First-principles data

[DFT-PBEsol] orthorhombic Bi2Se3, uniaxial strain ε = +0.75% along [010]: average volume per atom = 27 A^3/atom [experimental value: unstrained Bi2Se3 (Pnma): volume 28.11 Å³/atom (diffraction)]
[DFT-r2SCAN] CuTi6Te2 (P-62m, No. 189): enthalpy of formation = -0.4 eV atom⁻¹
[r²SCAN+rVV10 with HSE06 band edges] PtSe2 on HfNCl (remark: this method failed a lab check: barrier for holes): valence band step from the top layer to the bottom layer = -1.63 eV
[PET-OMat-S (machine-learned potential)] ZnAuSr2 (P21/m, No. 11): lowest optical phonon frequency at Γ (imaginary shown as negative) = 42.19 1/cm
[DFT-HSE06] BeCu2GeTe4 (I-4, No. 82): calculated bandgap = 0.7 eV
[r²SCAN+rVV10] Bi2RhHo6 (P-62m, No. 189): mean on-site interatomic force constant (IFC) for Ho = 86 N/m, mean on-site interatomic force constant (IFC) for Rh = 55 N/m, mean on-site interatomic force constant (IFC) for Bi = 95 N/m
[DFT-r2SCAN] HfCaTeO6 (P-31c, No. 163): size of the O NMR quadrupolar coupling C_Q = 6.23 MHz, highest nuclear quadrupole resonance frequency of oxygen = 1.85 MHz
[r²SCAN+rVV10] Sn2NpNa3Te6 (C2/m, No. 12), 237Np Mössbauer spectrum: chemical isomer shift of neptunium with respect to NpAl2 = 3 mm/s
[DFT-r2SCAN] MnBa4N4 (P-1, No. 2): energy above the hull (EAH) = 95 meV per atom, cohesive energy per atom = 4.11 eV atom⁻¹, D_calc = 5.39 g/cm³
[r²SCAN+rVV10 with HSE06 band edges] GaP(110) [F-43m] on Bi2O2Se(103) [I4/mmm]: valence band step from the substrate to the film = 0.48 eV
[r²SCAN+rVV10 with HSE06 band edges] TaI2Cl3 (P-1, No. 2), hydrogen interstitial (H_i): (1+/0) defect level above the top of the valence band = 1.46 eV, (1+/0) defect level below the bottom of the conduction band = 0.98 eV
[DFT-PBEsol] Zn2NiSc3 (P-3m1, No. 164): average volume per atom = 17 A^3/atom
[DFT-r2SCAN] MgCu5In2 (P4/mmm): imaginary part of the interband dielectric function at 3 eV = 15, imaginary part of the interband dielectric function at 5 eV = 5.3
[DFT-r2SCAN] Zr4C3 (C2/m, No. 12): elastic constant C11 = 337 GPa, elastic constant C12 = 82.7 GPa, elastic constant C13 = 112 GPa, elastic constant C22 = 363 GPa, elastic constant C23 = 114 GPa, elastic constant C33 = 312 GPa
[DFT-r2SCAN] Cu2AuAlSe4 (I-42m): size of the Al NMR quadrupolar coupling C_Q = 1.99 MHz, highest nuclear quadrupole resonance frequency of aluminum = 0.597 MHz, electric field gradient V_zz at Se = 7.53 ×10²¹ V/m², asymmetry parameter of the electric field gradient at Se = 0.97
[DFT-HSE06] ordered Ga0.6In0.4Bi (I-4m2, No. 119), (100) in-plane biaxial strain of +1.6%: density of states within about 0.2 eV of the Fermi energy = 0.051 states/eV per atom, energy relative to the unstrained structure = 4.143 meV per atom, average in-plane stress (tensile positive) = 1.175 GPa
[DFT-r2SCAN] Ca2Au7Al3 (P2/m): electronic density of states at the Fermi level N(E_F) = 0.37 per eV per atom
[r²SCAN+U] Ti7O13 (P-1): magnetization = 0.055 T
[DFT-r2SCAN] W2Sc2BC2 (P1, No. 1), (001) in-plane biaxial strain of -1.6%: average volume per atom = 13 A^3/atom
[DFT-r2SCAN] Ir2BaAs2 (I4/mmm, No. 139): nearest-neighbour Ir–As distance = 2.46 angstrom, nearest-neighbour Ba–As distance = 3.43 angstrom
[r²SCAN+rVV10] Bi2Ge2Te5 (R3m, No. 160), neutral vacancy on the germanium sublattice (V_Ge), Wyckoff position 3a at (0, 0, 0.59), Ge-rich limit: unrelaxed formation energy E_f = 0.06 eV, net moment change = 0.0 μ_B
[DFT-r2SCAN] Ti4RuIrSi4 (C2/m): D_calc = 6.746 g/cm³, nearest-neighbor distance averaged over all atoms = 2.457 angstrom, unit-cell edge length a = 6.341 angstrom, cell length b = 7.649 angstrom, cell length c = 6.344 angstrom, conventional unit cell angle β = 107.2 degrees
[DFT-r2SCAN] Ra2CmSbO6 (Fm-3m, No. 225): average volume per atom = 16 A^3/atom
[DFT-HSE06] Mo2ZrO8 (C2/m, No. 12), niobium substituting for zirconium (Nb_Zr): zero-phonon line for hole capture in charge state 0 = 3.74 eV, lattice relaxation energy for hole capture by the 0 charge state = 0.53 eV, average phonon energy for hole capture in charge state 0 = 112 meV, lower-bound estimate of the Huang–Rhys parameter S for hole trapping in charge state 0 = 4.7, classical energy barrier for hole capture by multiphonon emission at charge 0 = 4.88 eV, vertical emission energy for radiative hole capture by the 0 state = 3.21 eV